DFT results

ScAlSb2S6 (space group R3m)
functional: PET-OMAD-S+D3(BJ) (machine-learned potential)
remark: without LO-TO splitting
highest zone-center phonon frequency: 395 cm⁻¹

potassium metastannate (space group Pnma)
functional: the Bethe-Salpeter equation (on r2SCAN's bands)
binding energy of the lowest singlet exciton by the Bethe-Salpeter equation: 0.852 eV
height of the first bright exciton above the lowest singlet: 0.000 meV
separation of the lowest singlet from the first that isn't dark: 0.000 meV
total oscillator strength of the first bright exciton: 0.45 per nm³
best-polarised oscillator strength of the first bright exciton: 1.4 per nm³
height of the lowest singlet exciton above the lowest triplet: 210.2 meV

beta-quartz silicon(IV) oxide, under uniaxial strain of -2.4% in the [0001] direction
functional: Vashishta (force field)
volume: 13 Å³ per atom
lab value: unstrained SiO2 (P6222): volume 13.23 Å³/atom (diffraction)

Ca₂RhAl (space group R3m)
functional: r2SCAN+rVV10
absorption of a small sphere in water (400 to 700 nm): 31 μm²/μm³
absorption of a small sphere in water (700 to 1350 nm): 12 μm²/μm³

TiF3 (space group Cmmm)
functional: r2SCAN+U
hole mass (along c): 7.7 m_e
hole mass (along a): 12 m_e
hole mass (along b): 14 m_e

Ti₅InSb₂ (space group I4/mcm)
functional: r²SCAN
states at the Fermi level per eV per atom of its element (Ti 3d): 1.00
states at the Fermi level per eV per atom of its element (In 5s): 0.003
states at the Fermi level per eV per atom of its element (In 5p): 0.11
states at the Fermi level per eV per atom of its element (Sb 5s): 0.006
states at the Fermi level per eV per atom of its element (Sb 5p): 0.044

4H-ZnS (space group P63mc), +1% uniaxial strain along [0001], other dimensions held
functional: Stillinger-Weber (force field)
energy relative to the unstrained cell: 0.638 meV/atom
uniaxial stress, positive in tension: 1.068 GPa

dipotassium telluride (space group Fm3̄m), F_Te center
functional: HSE
transition level above valence band (+1/0): 2.27 eV
transition level below conduction band (+1/0): 0.73 eV